Simulation summary

lanthanum rhodium germanide (La2Rh3Ge5) (space group Ibam, No. 72)
functional: r2SCAN
formation energy relative to the convex hull: 0.0 meV atom⁻¹
cohesive energy per atom: 5.25 eV per atom
DOS at EF: 0.45 per eV per atom
γ_band: 10.6 mJ/(mol K²)
mass per unit volume: 8.36 g/cm^3
experiment: Sommerfeld coefficient = 20 mJ/(mol K²) (roughly, by relaxation calorimetry, on a polycrystal)

Ca2CuGeSi2 (space group Fmmm)
functional: r2SCAN
formation energy relative to the convex hull: 0.0 meV atom⁻¹
cohesive energy per atom: 4.12 eV per atom
DOS at EF: 0.13 per eV per atom
γ_band: 1.86 mJ/(mol K²)
mass per unit volume: 3.66 g/cm^3

hexagonal MnPtGa (space group P63/mmc, No. 194)
functional: r2SCAN
formation energy relative to the convex hull: 0.0 meV atom⁻¹
cohesive energy per atom: 4.57 eV per atom
DOS at EF: 0.30 per eV per atom
γ_band: 2.13 mJ/(mol K²)
mass per unit volume: 11.74 g/cm^3
E_form (SOC): -0.638 eV per atom

intermetallic NiPt4Zn3 (space group I4/mmm, No. 139)
functional: r2SCAN
formation energy relative to the convex hull: 4 meV atom⁻¹
cohesive energy per atom: 4.48 eV per atom
DOS at EF: 0.32 per eV per atom
γ_band: 6.08 mJ/(mol K²)
mass per unit volume: 15.47 g/cm^3
E_form (SOC): -0.476 eV per atom

intermetallic CaHfZn2 (space group P4/mmm, No. 123)
functional: r2SCAN
formation energy relative to the convex hull: 63 meV atom⁻¹
cohesive energy per atom: 3.04 eV per atom
DOS at EF: 0.38 per eV per atom
γ_band: 3.56 mJ/(mol K²)
mass per unit volume: 7.11 g/cm^3
E_form (SOC): -0.194 eV per atom

titanium niobium antimonide (Ti2NbSb2) (space group Cmc21, No. 36)
functional: r2SCAN
formation energy relative to the convex hull: 91 meV atom⁻¹
cohesive energy per atom: 4.60 eV per atom
DOS at EF: 0.79 per eV per atom
γ_band: 9.35 mJ/(mol K²)
mass per unit volume: 7.06 g/cm^3
E_form (SOC): -0.423 eV per atom

intermetallic CaNiIr2Al4 (space group R-3m, No. 166)
functional: r2SCAN
formation energy relative to the convex hull: 80 meV atom⁻¹
cohesive energy per atom: 5.16 eV per atom
DOS at EF: 0.36 per eV per atom
γ_band: 6.72 mJ/(mol K²)
mass per unit volume: 7.38 g/cm^3
E_form (SOC): -0.734 eV per atom

barium palladium silicide (BaPd2Si2) (space group Cmcm, No. 63)
functional: r2SCAN
formation energy relative to the convex hull: 22 meV atom⁻¹
cohesive energy per atom: 4.66 eV per atom
DOS at EF: 0.27 per eV per atom
γ_band: 3.15 mJ/(mol K²)
mass per unit volume: 5.97 g/cm^3

chromium vanadium telluride (Cr2VTe4) (space group Cm, No. 8)
functional: r2SCAN
formation energy relative to the convex hull: 21 meV atom⁻¹
cohesive energy per atom: 3.45 eV per atom
DOS at EF: 0.39 per eV per atom
γ_band: 6.44 mJ/(mol K²)
mass per unit volume: 6.34 g/cm^3
E_form (SOC): -0.487 eV per atom

RuPt5 (space group P4/mmm)
functional: r2SCAN
formation energy relative to the convex hull: 6 meV atom⁻¹
cohesive energy per atom: 5.79 eV per atom
DOS at EF: 1.33 per eV per atom
γ_band: 18.84 mJ/(mol K²)
mass per unit volume: 19.89 g/cm^3
E_form (SOC): -0.003 eV per atom

B2 AuZn (space group Pm-3m, No. 221)
functional: r2SCAN
formation energy relative to the convex hull: 11 meV atom⁻¹
cohesive energy per atom: 2.67 eV per atom
DOS at EF: 0.23 per eV per atom
γ_band: 1.08 mJ/(mol K²)
mass per unit volume: 13.96 g/cm^3
E_form (SOC): -0.227 eV per atom
experiment: formation enthalpy = -46.1 kJ/mol (298 K)

Ta2Mn3Ru (space group P63/mmc)
functional: r2SCAN
formation energy relative to the convex hull: 21 meV atom⁻¹
cohesive energy per atom: 5.50 eV per atom
DOS at EF: 0.74 per eV per atom
γ_band: 10.38 mJ/(mol K²)
mass per unit volume: 12.15 g/cm^3
E_form (SOC): -0.186 eV per atom

silver palladium sulfide (AgPd2S4) (space group Fd-3m, No. 227)
functional: r2SCAN
formation energy relative to the convex hull: 67 meV atom⁻¹
cohesive energy per atom: 3.52 eV per atom
DOS at EF: 0.69 per eV per atom
γ_band: 11.41 mJ/(mol K²)
mass per unit volume: 5.53 g/cm^3

Li4Ba2GeSi (space group Pmm2)
functional: r2SCAN
formation energy relative to the convex hull: 0.0 meV atom⁻¹
cohesive energy per atom: 2.77 eV per atom
DOS at EF: 0.08 per eV per atom
γ_band: 1.52 mJ/(mol K²)
mass per unit volume: 3.36 g/cm^3

YSc5In2 (space group Pbam)
functional: r2SCAN
formation energy relative to the convex hull: 33 meV atom⁻¹
cohesive energy per atom: 3.98 eV per atom
DOS at EF: 0.68 per eV per atom
γ_band: 12.88 mJ/(mol K²)
mass per unit volume: 4.67 g/cm^3

intermetallic BaPtSn3 (space group I4mm, No. 107)
functional: r2SCAN
formation energy relative to the convex hull: 0.0 meV atom⁻¹
cohesive energy per atom: 4.23 eV per atom
DOS at EF: 0.34 per eV per atom
γ_band: 4.00 mJ/(mol K²)
mass per unit volume: 8.42 g/cm^3
E_form (SOC): -0.723 eV per atom